Computed values

V2Mg2CuO8 (No. 14) | r2SCAN | electron effective mass for density of states calculations 4.0 m₀ | 300 K effective density of conduction-band states NC 2e+20 cm⁻³ | separation between the lowest conduction band and the next one of the same spin 0.03 eV | opposite-spin CB edge relative to the overall CB minimum 1.53 eV | effective hole mass 22 m₀ | density of states effective mass of holes 16 m₀
ordered Cd0.6Mg0.4S0.8Te0.2 (No. 160) | HISS+SOC | calculated VBM–CBM gap 1.48 eV
Nb2BAs (No. 194) | r2SCAN | unscreened free-carrier plasma energy ħω_p 3.14 eV | minimum unscreened ħω_p over polarizations 2.66 eV | ħω of the lowest plasmon 20.99 eV | solar absorptance of an opaque sample 47 % | luminous transmittance T_lum for a 10 nm thin film 30 % | width of the hyperbolic frequency range 0.00 eV
CsC6 (No. 194) | r2SCAN | ρ × λ (worst axis) 48.7 ×10⁻¹⁶ Ω m²
La3Tl2Al (C2/m) | HSE06 | calculated VBM–CBM gap 0.00 eV
Y2TeS2 (Immm), holes | r2SCAN + SOC | thermopower S with 1e+18 carriers/cm³ at 900 K 750 μV K⁻¹ | thermopower S with 1e+19 carriers/cm³ at 900 K 552 μV K⁻¹ | thermopower S with 1e+20 carriers/cm³ at 900 K 356 μV K⁻¹ | thermopower S with 1e+21 carriers/cm³ at 900 K 174 μV K⁻¹
W2Re (Cmmm) | OFR2 | electronic DOS in a window of about ±0.2 eV centered on the Fermi energy 0.723 states/eV per atom
La2Cu2As3O (P21/m) | r2SCAN | ωp 2.41 eV | root-mean-square Fermi velocity 2.98 ×10⁵ m/s | bulk resistivity × electron mean free path 27.2 ×10⁻¹⁶ Ω m² | ħω_p,min 0.75 eV | ħω_p (max) 2.96 eV | ρλ product along the best axis 18.8 ×10⁻¹⁶ Ω m²
Si2BAs (I-42d), (001) surface, ending in half a plane of BAs over 2 Si | r2SCAN | work function 4.85 eV
B4C (No. 8) | r2SCAN+rVV10 (remark: in the model cell's axes, which needn't be the real crystal's) | C11 522 GPa | C12 99.4 GPa | C13 93.8 GPa | C33 578 GPa | C44 215 GPa | C66 197 GPa
C9H11NOS (P-1) | r2SCAN+rVV10 | NN C–H separation 1.08 Å | NN C–N separation 1.16 Å | NN C–O separation 1.24 Å | distance between nearest carbon atoms 1.35 Å | NN C–S separation 1.71 Å
perovskite TcCaO3 | HSE06 | calculated Eg^dir 2.64 eV | calculated density 5.36 g cm⁻³
L12 Pt3Ge (Pm-3m) | MS-B86bl | enthalpy of formation -0.27 eV atom⁻¹
UAc2Rb2Se6 (No. 12) | r2SCAN+rVV10 | me* 40.00 m₀
chalcopyrite BeSiAs2 | r2SCAN | E_hull 0.0 meV atom⁻¹ | cohesive energy of the solid 3.85 eV atom⁻¹ | calculated density 4.10 g cm⁻³
monoclinic ZrO2, Zr-site Ta | HSE06 (remark: further charges may be stable) | emission bandwidth at 300 K for hole capture by a center of charge 0 0.64 eV
BaPdSi2 (Cmcm) | r2SCAN | mean net atomic charge of Ba from Bader analysis 1.23 e | mean net atomic charge of Pd from Bader analysis -0.91 e | mean net atomic charge of Si from Bader analysis -0.16 e
Sm2CoPdO6 (P21/c) | r2SCAN+U (remark: 4f levels left out) | calculated VBM–CBM gap 1.50 eV
ZrNiPr2O6 (No. 14) | r2SCAN+U (remark: 4f moments left out) | slope of ln(magnetic moment) vs. ln(volume) 0.00 | bulk modulus of elasticity 165 GPa
LuAgTe2 (P-421m), (101) surface, 7.7 Å film | HSE06 | E_surf 0.42 J/m²
Ba4Hf3O10 (I4/mmm), Ba on Hf's site, site 4e at 0 0 0.14 | HSE06 | (2-/0) CTL above the VBM 1.88 eV | (2-/0) CTL below the CBM 3.31 eV
TaIr2Si (No. 63) | r2SCAN | cell volume per atom 14.7 Å³/atom
BeSiSb2 (No. 122), T = 300 K | r2SCAN+rVV10 | phonon thermal conductivity 80 W/(m K) | κL (isotopically pure) 89 W/(m K) | lattice thermal conductivity at a grain size of 100 nm 20 W/(m K) | thermal diffusivity of the lattice 55 mm²/s | CV per unit volume 1.45 MJ/(m³ K) | mode-heat-capacity-weighted average anharmonic linewidth as a percentage of frequency 0.15
PrBr3 (No. 176) | r2SCAN+rVV10 | vibrational free energy F_vib at T = 50 K 20 meV atom⁻¹ | vibrational free energy F_vib at T = 100 K 14 meV atom⁻¹ | vibrational free energy F_vib at T = 200 K -13 meV atom⁻¹ | vibrational free energy F_vib at T = 298 K -51 meV atom⁻¹ | vibrational free energy F_vib at T = 600 K -213 meV atom⁻¹ | vibrational free energy F_vib at T = 1000 K -487 meV atom⁻¹
Al6Cr5 (No. 71) | PBEsol (remark: not the ground state) | electronic DOS in a window of about ±0.4 eV centered on the Fermi energy 0.698 states/eV per atom | spin polarization near EF 18.39 % | highest spin moment of any atom 2.701 μ_B
thorium oxyselenide (001)/copper indium diselenide (110) junction | r2SCAN+rVV10 with HSE06 band edges | Ev(ThOSe) - Ev(CuInSe2) -0.727 eV | Ec(ThOSe) - Ec(CuInSe2) -0.157 eV
CuZn2Ga (Pmmn) | r2SCAN | interband contribution to ε2 at 3 eV 14 | interband contribution to ε2 at 5 eV 4.4
CoRh3 (No. 221) | optB86b-vdW | frequency of the lowest Γ-point optical mode (negative values denote imaginary frequencies) 148.3 1/cm
Ti3TeS5 (No. 156) | HSE06 | calculated VBM–CBM gap 0.00 eV
chalcopyrite ZnGeAs2, at a pressure of 2 GPa | LDA (remark: without LO-TO splitting) | ω_max(Γ) 282 1/cm; vs expt.: ZnGeAs2 (I-42d) at ambient pressure: highest zone-centre phonon = 276 cm⁻¹ (room-temperature micro-Raman)
cubic zirconia(110)/bismuth silicon oxide (110) junction | r2SCAN+rVV10 with HSE06 band edges | Ev(ZrO2) - Ev(Bi12SiO20) -0.84 eV
Au6AgV (No. 123) | r2SCAN | N(EF) 0.64 per eV per atom